Calculated properties

With HSE06, we obtain for a thin film exposing the (001) face of Au3Ag6In2 (about 10 Å thick (on the ordered crystal's own axes), with Cu for the outermost Ag) an E_vac − E_F of 4.49 eV. With r2SCAN, we obtain for the (103) surface of YNi2Ge2 (I4/mmm) (ending in Ni over Ge) an E_vac − E_F of 4.21 eV. With r2SCAN, we obtain for orthorhombic Cr3C2(001) surface (Cmcm, No. 63) (outermost layer CrC, subsurface Cr) an E_vac − E_F of 4.18 eV. Calculations on rhombohedral Ti2W3Re2Os(11-23) surface (R-3m, No. 166) with r2SCAN yield an E_vac − E_F of 4.16 eV. Calculations on orthorhombic BaZnGa2Si(101) surface (Imm2, No. 44) (outermost layer a half layer of Ba, subsurface Ga) with r2SCAN yield an E_vac − E_F of 2.46 eV. With HSE06, we obtain for tetragonal TiRu3Al2(101) surface (P4/mmm, No. 123) (11.4 Å film) an E_vac − E_F of 4.15 eV. Calculations on orthorhombic NbNiB3(010) surface (Cmcm, No. 63) (no spin) with PBEsol yield an E_vac − E_F of 5.17 eV. Calculations on the (103) surface of Mo3Cr (P4/nmm) with r2SCAN yield an E_vac − E_F of 4.43 eV. In the lab, LaTe3 (Cmcm) shows a work function of 4.7 eV (film, 20 nm, (010) face, Kelvin probe force microscopy immediately after exfoliation). Calculations on the (010) surface of LaTe3 (Cmcm) with r2SCAN+rVV10 yield an E_vac − E_F of 5.21 eV. Calculations on the (100) surface of Yb2GeSe4 (P21/m) (ending in Ge (out of YbGe) over 2 Se, Yb (out of YbGe) and Yb) with r2SCAN+rVV10 yield an E_vac − E_F of 4.95 eV. With r2SCAN, we obtain for tetragonal Pt5AlP(101) surface (P4/mmm, No. 123) (outermost layer Pt, subsurface Pt and Pt) an E_vac − E_F of 4.91 eV. Calculations on the (0001) surface of ErCuIn (P-62m) (ending in Cu2In3 over Er3Cu) with r2SCAN yield an E_vac − E_F of 4.35 eV. With r2SCAN, we obtain for monoclinic Nb2VSe4(20-1) surface (C2/m, No. 12) (outermost layer Se, subsurface Se and Nb) an E_vac − E_F of 4.67 eV. Calculations on the (101) surface of Nb5Si3 (I4/mcm) (ending in half a plane of Si over Nb) with r2SCAN yield an E_vac − E_F of 4.11 eV. Calculations on the (10-12) surface of Hf4AlC3 (P63/mmc) with r2SCAN yield an E_vac − E_F of 3.57 eV. With r2SCAN, we obtain for tetragonal BaSrZn(103) surface (I4mm, No. 107) (outermost layer Sr, subsurface Zn) an E_vac − E_F of 2.63 eV.